Computed values

## wurtzite ZnO (P63mc), Li on Zn's site next to N on O's site
DFT-r2SCAN results
remark: the host may rearrange around Li_Zn–N_O(+2)
metastable E(2+/3+) - E_VBM: -0.76 eV
metastable E(+/2+) - E_VBM: 0.31 eV

## orthorhombic Y2CuZn3 (Pmm2)
DFT-r2SCAN results
g(E_F): 0.72 per eV per atom

## Li2BaPu2O7 (I4/mmm)
DFT-r2SCAN results
energy above the convex hull: 78 meV per atom
cohesive energy per atom: 5.49 eV atom⁻¹
calculated density: 7.45 g/cm³
formation enthalpy with spin-orbit coupling: -2.917 eV atom⁻¹

## Y2Mo3O12 (Pba2), self-trapped electron
DFT-r2SCAN results
energy gain of the trapped state over the delocalized state: 0.75 eV
E_c − E_t: 1.87 eV
energy cost of the lattice distortion: 1.12 eV
hopping barrier: 0.40 eV

## rhombohedral Sr4Ag2Zn (R-3m)
DFT-r2SCAN results
400–700 nm absorption cross section per volume of a sphere in water in the small-particle limit: 46 μm²/μm³
700–1350 nm absorption cross section per volume of a sphere in water in the small-particle limit: 6.0 μm²/μm³

## monoclinic La3IrGe3 (C2/m)
DFT-r2SCAN results
total spin moment (SOC included): 0.91 μB per formula unit

## demicheleite-(Br) (BiSBr), Cl-on-Br substitution, 1 in 8
PBE0@PBE results
calculated largest energy gap near the Fermi level: 3.307 eV
calculated E_LUMO − E_HOMO: 3.307 eV
observed: undoped BiSBr (Pnma): optical gap 1.96 eV (optical absorption)

## orthorhombic Na2AgSb (Cmcm), free holes
r²SCAN with spin–orbit coupling results
remark: The undoped crystal's own electrons and holes change the coefficient by 10 μV/K or more up to 10¹⁸ per cm³ at 900 K, and the second set's often at heavier doping and lower temperature too. Those values hang on the gap, and on giving electrons and holes the same relaxation time. r2SCAN usually makes a gap too narrow. HSE06 gives these bands a gap of 0.99 eV
(PF/τ)_max (300 K, abs(S) ≥ 100 μV/K): 9.1 ×10¹⁰ W/(m K² s)

## orthorhombic BaH2 (Pnma)
rVV10 results
atomic volume: 18.4 Å³ per atom
observed: volume 18.54 Å³/atom (diffraction)

## orthorhombic Tb2ZrS5 (Pnma)
DFT-r2SCAN results
density of states effective mass for electrons: 0.81 m₀
CB effective density of states at 300 K: 1.8e+19 cm^-3
E_CB2 − E_CB1: 0.33 eV
hole effective mass: 0.69 m₀
m*_DOS,h: 0.66 m₀
effective density of states in the valence band at 300 K: 1.3e+19 cm^-3

## C6H6CuN5 (Pmmn), holes
HSE06 with spin–orbit coupling results
S (900 K, doping 1e+18 cm⁻³): 800 μV K⁻¹
S (900 K, doping 1e+19 cm⁻³): 602 μV K⁻¹
S (900 K, doping 1e+20 cm⁻³): 403 μV K⁻¹
S (900 K, doping 1e+21 cm⁻³): 201 μV K⁻¹

## C4H10O3S (P21/c)
r²SCAN+rVV10 results
atomic volume: 8.4 Å³ per atom
observed: volume 8.80 Å³/atom (150 K, diffraction)

## monoclinic ScInO3 (P2/m)
DFT-HSE06 results
ΔH_f: -2.41 eV atom⁻¹

## a-Mg0.35Si0.3B0.27Al0.08O1.073N0.268
r²SCAN+rVV10 results
remark: a learned potential made the glass
clamped-ion relative permittivity: 2.70
relative permittivity ε_r (static): 6.77

## topaz-type Al2GeO4F2, O-on-F antisite defect
r²SCAN with HSE06 band edges results
remark: further charges may be stable
acceptor ionization energy (-/0): 2.83 eV
E_CBM - E(-/0): 3.64 eV

## orthorhombic TiMoGe2Si2 (Amm2), -2% uniaxial strain along [001]
DFT (LDA) results
atomic volume: 13.9 Å³ per atom

## triclinic Ag4InF7 (P-1)
DFT-r2SCAN results
number of 4d electrons per silver atom in filled states: 9.9
Ag 4d-band center vs. VBM (occupied states): -1.83 eV
number of 5s electrons per indium atom in filled states: 0.4
In 5s-band center vs. VBM (occupied states): -6.83 eV
number of 5p electrons per indium atom in filled states: 0.5
In 5p-band center vs. VBM (occupied states): -5.06 eV

## triclinic C15H11BrO (P-1)
r²SCAN+rVV10 shifted to the HSE06 gap results
refractive index in the long-wavelength limit: 1.91
electronic contribution to the dielectric constant: 3.67
index of refraction at 589 nm: 2.03
zero-frequency electronic birefringence Δn(0): 0.611
optical birefringence at 589 nm: 0.795
constringence: 8.8

## cubic ZnS(110) covered by perovskite YScO3(100)
r²SCAN+rVV10 results
work of separation: 1.22 J/m^2
shortest nearest-neighbour distance across the interface: 1.99 Å
interfacial dipole shift: -1.16 eV

## monoclinic Cs2TlMo3F12 (C2/m)
r²SCAN+U results
net magnetization: 0.17 μ_B/atom

## NiCu2Zn6 (P-3m1)
DFT-r2SCAN results
interband contribution to ε_2 at 3 eV: 9.6
interband contribution to ε_2 at 5 eV: 6.4

## hexagonal YGaO3 (P6_3cm)
r²SCAN shifted to the HSE06 gap results
ordinary refractive index at 589 nm: 1.94
index of refraction for c-polarized light (589 nm): 1.93

## LuNb0.75Ta0.25O4 (C2/c), random alloy
DFT-HSE06 results
energy gap to the conduction band edge at the zone-boundary point k = (0, 1, 0): 5.30 eV
band gap from the valence band maximum to the conduction band edge near k = (0.01, 0.2, 0.35): 5.37 eV
band gap from the valence band maximum to the conduction band edge near k = (0.2, 1, −0.14): 5.41 eV
band gap from the valence band maximum to the conduction band edge near k = (0.59, 0, −0.61): 5.58 eV

## orthorhombic CuInTiSe2S (Cmcm)
DFT-r2SCAN results
modulus of the indium nuclear quadrupole coupling e²Qq/h: 37.2 MHz
highest zero-field quadrupole resonance frequency of the In nuclei: 6.00 MHz
EFG V_zz (Ti): -1.87 ×10²¹ V/m²
EFG asymmetry (Ti): 0.61
modulus of the titanium nuclear quadrupole coupling e²Qq/h: 11.2 MHz
highest zero-field quadrupole resonance frequency of the Ti nuclei: 2.31 MHz